First-principles data

Compound, Space group, measured, Method, Remark, Bulk/shear modulus ratio, Longitudinal wave velocity [km/s], S-wave velocity V_S [km/s], Debye sound velocity v_D [km/s], Debye temperature T_D [K], Minimal lattice thermal conductivity (k_min) [W/mK]
Al12Rh4Eu3, No. 194, -, r2SCAN, "metallic, and in good metals electrons carry most of the heat", 1.46, 5.97, 3.57, 3.95, 457, 1.1
C10H10Cd2N4O10, No. 14, -, r2SCAN+rVV10, -, 2.39, 4.19, 2.17, 2.43, 339, 1.0
SnPdRhLa, No. 164, -, r2SCAN, "metallic, and in good metals electrons carry most of the heat", 2.63, 3.75, 1.88, 2.11, 225, 0.54
Ti9InAl2, P4/mmm, -, r2SCAN, "metallic, and in good metals electrons carry most of the heat", 1.63, 6.18, 3.59, 3.98, 460, 1.1
In2Zn2Rh3, No. 12, -, r2SCAN, "metallic, and in good metals electrons carry most of the heat", 2.48, 4.29, 2.20, 2.46, 291, 0.76
In2Au4Ca3, No. 12, -, r2SCAN, "metallic, and in good metals electrons carry most of the heat", 3.42, 3.06, 1.40, 1.58, 164, 0.39
trogtalite (cobalt diselenide), -, "Debye temperature = 345 K (calorimetric, low-temperature specific heat)", r2SCAN, -, 1.66, 4.86, 2.81, 3.12, 361, 0.88
tetrachlorosilane, No. 14, -, r2SCAN+rVV10, -, 1.53, 2.66, 1.57, 1.74, 172, 0.36
WCuBa2O6, No. 139, -, r2SCAN, -, 2.01, 5.30, 2.90, 3.24, 405, 1.1
C3H7FeN2O2S, No. 2, -, r2SCAN+rVV10, -, 2.56, 3.00, 1.52, 1.70, 231, 0.70
Ga2SrB2O7, No. 63, -, r2SCAN, -, 2.35, 5.81, 3.03, 3.39, 445, 1.3
Al6Ir5, No. 71, -, r2SCAN, "metallic, and in good metals electrons carry most of the heat", 1.89, 5.56, 3.10, 3.45, 424, 1.1
SnGa2Ag2, No. 12, -, r2SCAN, "metallic, and in good metals electrons carry most of the heat", 4.13, 3.29, 1.41, 1.59, 176, 0.47
La3NiPt2ZnSn2, Amm2, -, r2SCAN, "metallic, and in good metals electrons carry most of the heat", 2.52, 3.81, 1.94, 2.17, 229, 0.53
Ga4Mn2Hf, No. 139, -, r2SCAN, "metallic, and in good metals electrons carry most of the heat", 1.52, 4.61, 2.73, 3.02, 362, 0.91
Ni3Ge2, No. 166, -, r2SCAN, "metallic, and in good metals electrons carry most of the heat", 2.19, 5.63, 3.00, 3.35, 425, 1.2